{"compound": "ScRu6As4", "space_group": "P-6m2, no. 187", "method": "DFT-r2SCAN", "absorption cross section per unit volume of a small sphere in water from 400 to 700 nm [μm²/μm³]": 12, "absorption cross section per unit volume of a small sphere in water from 700 to 1350 nm [μm²/μm³]": 4.0}
{"compound": "FrGaHP3O10", "space_group": "C2, no. 5", "method": "DFT-r2SCAN", "ΔEf [eV atom⁻¹]": -2.26}
{"compound": "Ba2NbO(PO4)2F", "space_group": "P21, no. 4", "method": "DFT-r2SCAN", "refractive index with the optical electric field at polar angle 76° from the z-axis and azimuthal angle 180° from the x-axis": 1.694, "refractive index nb (E ∥ b)": 1.719, "refractive index with the optical electric field at polar angle 14° from the z-axis and azimuthal angle 0° from the x-axis": 1.730}
{"compound": "TiSnO4", "space_group": "Cm, no. 8", "system": "oxygen self-interstitial, under the most favorable growth conditions for the defect", "method": "r²SCAN with HSE06 band edges", "remark": "further charges may be stable", "E_f(q = 0, EF = E_VBM) [eV]": 3.34, "E_f(q = -1, EF = E_VBM) [eV]": 6.10, "E_f(q = -2, EF = E_VBM) [eV]": 8.07}
{"compound": "α-Bi2O2(SeO3)", "space_group": "Aem2", "method": "the Bethe-Salpeter equation (on r²SCAN's bands)", "Bethe-Salpeter binding energy Eb of the first singlet exciton [eV]": 0.407, "energy separation from S1 to the first bright excitonic state [meV]": 0.000, "energy spacing from the lowest singlet exciton (S1) to the first nondark one [meV]": 0.000, "total oscillator strength f_tot of the first bright exciton [per nm³]": 0.83, "oscillator strength f of the lowest-energy bright exciton, maximized over light polarization [per nm³]": 2.5}
{"compound": "Fr3OI", "space_group": "P63/mmc, no. 194", "method": "DFT-HSE06", "calculated band gap [eV]": 2.46}
{"compound": "TiFeOs2Al2", "space_group": "P-3m1, no. 164", "method": "r²SCAN, from the Fermi surface", "mean intraband plasma frequency [eV]": 1.80}
{"compound": "Ni3IrGe2", "space_group": "Pmc21, no. 26", "method": "DFT-r2SCAN", "elastic tensor component C44 [GPa]": 49.0, "elastic tensor component C55 [GPa]": 82.0, "elastic tensor component C66 [GPa]": 58.0}
{"compound": "KTlCdSnSe4", "space_group": "I222, no. 23", "system": "fixed KTlCdSnTe4 cell", "method": "DFT-HSE06", "calculated Eg (direct) [eV]": 2.846}
{"compound": "BaAsSe2F", "space_group": "P-1, no. 2", "method": "r²SCAN+rVV10", "avg. Bader vol. (Ba) [Å³]": 24.3, "avg. Bader vol. (As) [Å³]": 24.4, "avg. Bader vol. (Se) [Å³]": 33.4, "avg. Bader vol. (F) [Å³]": 14.4}
{"compound": "LuRhO3 perovskite", "method": "DFT-r2SCAN", "frequency of the strongest IR mode [cm^-1]": 617, "band strength A of the most intense IR absorption [km/mol]": 431, "sum of infrared (IR) band intensities [km/mol]": 2928, "frequency of the highest polar LO mode [cm^-1]": 670}
{"compound": "LiGeTaO5", "space_group": "P21/c", "method": "r²SCAN+rVV10", "volume per atom [Å³/atom]": 12.7, "expt.": "volume 12.50 Å³/atom (173 K, diffraction)"}